Simulation summary

In the lab, ScS (Fm-3m) shows a formation enthalpy of -413 kJ/mol, or -2.14 eV/atom (powder, 298 K, mass-loss Knudsen effusion). Calculations on B1 scandium monosulfide with DFT-r2SCAN yield a formation energy from the elements of -2.1 eV atom⁻¹.
Measurements on unstrained C (diamond, Fd-3m) find a band gap of 5.4 eV (300 K). Calculations on C in Fd-3m (+1% biaxial strain in the (001) plane) with HSE06@PBE yield a computed Eg of 4.9 eV.
Calculations on GaAl₃As₄ in P4̄3m, #215 with DFT-PBEsol yield a lowest zone-center optical phonon frequency (negative if imaginary) of 79.70 1/cm, an average lattice thermal conductivity at 300 K of 40.80 W m-1 K-1 and an average κL at 300 K (isotopically pure) of 41.21 W m-1 K-1.
With PET-OMAD-S (machine-learned potential), we obtain for Pt₃Ga in I4/mcm, #140 a VRH shear modulus G of 64.28 GPa, a Young's modulus (Voigt–Reuss–Hill average) of 175.8 GPa, an elastic stiffness constant C11 of 325.8 GPa, an elastic stiffness constant C12 of 144.9 GPa, an elastic stiffness constant C13 of 188.9 GPa and an elastic stiffness constant C33 of 297.8 GPa.
With DFT-r2SCAN, we obtain for strontium selenogallate in P4/nbm, #125 a crystal density of 4.76 g/cm³, a decomposition energy (negative if stable) of 10 meV/atom and a cohesive energy (E_coh) of 3.74 eV atom⁻¹.
With DFT-PBEsol, we obtain for La₂YAl₃O₉ in Cmmm, #65 (+2.4% biaxial strain in the (001) plane) (remark: doubtful) a hole effective mass (harmonic mean over directions) of 0.852 m0.
Experiment gives MoB2 (phase not stated) a Debye temperature of 534 K (calorimetric, low temperature, acoustic modes only convention, low-temperature heat capacity). Calculations on AlB2-type molybdenum diboride with DFT-r2SCAN yield a Debye temperature (elastic) of 777.3 K.
With PET-OMAD-S (machine-learned potential), we obtain for a neutral W vacancy in zeta-Fe2N-type ditungsten carbide (24-atom cell, W-rich) an E_f of 2.3 eV.
With DFT-PBE, we obtain for sulvanite-type Cu3NbS4 in P-43m a crystal density of 4.02 g/cm³ and a cohesive energy (E_coh) of 4.35 eV atom⁻¹.
With DFT-r2SCAN, we obtain for BaIn₂ in P6₃/mmc, #194 a magnetization M of 0.0 Bohr magnetons per atom.
With DFT-r2SCAN, we obtain for NiFeOF₃ in C2/m, #12 a crystal density of 4.71 g/cm³, a decomposition energy (negative if stable) of 39 meV/atom and a cohesive energy (E_coh) of 4.61 eV atom⁻¹.
With PET-MAD-S 1.6 (machine-learned potential), we obtain for LaAuGe in P6₃mc, #186 (+1.5% biaxial strain in the (0001) plane) (remark: doubtful) an E(ε) − E(0) of 4.924 meV/atom and a mean in-plane stress σ∥ (positive = tensile) of 2.126 GPa.